Within r2SCAN meta-GGA, Sr12Au6In [Im-3] is found to have a N(E_F) including spin-orbit coupling of 0.74 per eV per atom. Within r2SCAN meta-GGA, monoclinic N2 Ti1 V1 [P2/c] is found to have a largest site-resolved magnetic moment of 1.40 Bohr magnetons, a magnetization of 0.00 T, an abs(P(E_F)) of 0.00 % and a lowest energy among non-FM spin configurations, referenced to FM of -180 meV per magnetic atom. cubic Eu1 Hg1 K1 Sb1 [F-43m] was studied in HSE06 hybrid DFT, where its computed minimum direct band gap equals 1.37 eV. Within MACE-MPA-0 (machine-learned potential), orthorhombic Al5 Ti3 [Pmmm] (remark: without LO-TO splitting) is found to have a highest-frequency Γ mode without LO–TO splitting of 336 1/cm. tetragonal Al7 Cs2 Ge3 Ir4 Ru8 Si2 [P4mm] was studied in r2SCAN+rVV10, where its elongation of the Wulff shape equals 1, its flatness of the equilibrium crystal habit equals 3.59, its Wulff area ratio A_{hkl}/A_total for the dominant form equals 63 %, its weighted surface energy γ̄ (Wulff shape) equals 1.01 J/m2, its formation energy of a 5 nm nanoparticle equals -0.357 eV per atom and its sphericity of the equilibrium crystal shape equals 0.71. monoclinic Ca4 Se1 Sr2 Te5 [C2/m] (uniaxial strain ε = +1% along [010]) was studied in HSE06 hybrid DFT (remark: doubtful), where its conduction-band effective mass equals 0.35 m0. Within r2SCAN+U, orthorhombic Ca1 Ni2 O5 [Pmmn] (absolute temperature 600 K) is found to have a cubic anharmonicity of the forces at classical thermal amplitudes as a percentage of the harmonic term of 25, a % of heat-carrying phonon scattering from 4ph processes of 17 and a wave-like tunneling share of κ_L in percent of 11. Within r2SCAN+rVV10, K3TaPo4 [I-43m] is found to have a V_zz(K) of -1.78 ×10²¹ V/m², an asymmetry parameter of the electric field gradient at K of 0.00, an unsigned quadrupole coupling constant (QCC) of K of 2.60 MHz, a highest pure quadrupole resonance frequency of potassium of 1.30 MHz, a V_zz(Ta) of 0.00 ×10²¹ V/m² and a V_zz(Po) of 9.46 ×10²¹ V/m². Within a hybrid's calculation of manganese's light (HSE06 ΔSCF on r2SCAN+U's structure, scaled to measurement), Ca6SnO8 [Fm-3m] is found to have a Mn²⁺ photoluminescence (PL) energy of 2.114 eV. Within r2SCAN meta-GGA, hexagonal Hf1 Se1 [P6_3/mmc] is found to have a Fermi-level DOS projected onto Hf 5d orbitals (per eV per Hf atom) of 0.48 and a Fermi-level DOS projected onto Se 4p orbitals (per eV per Se atom) of 0.033. orthorhombic In1 Pd1 Pt1 Tl1(010) [Cmcm] was studied in DFT (PBEsol), where its work function equals 4.22 eV. rhombohedral Pt3 S2 [R32] was studied in HISS (remark: without LO-TO splitting), where its highest-frequency Γ mode without LO–TO splitting equals 313 1/cm.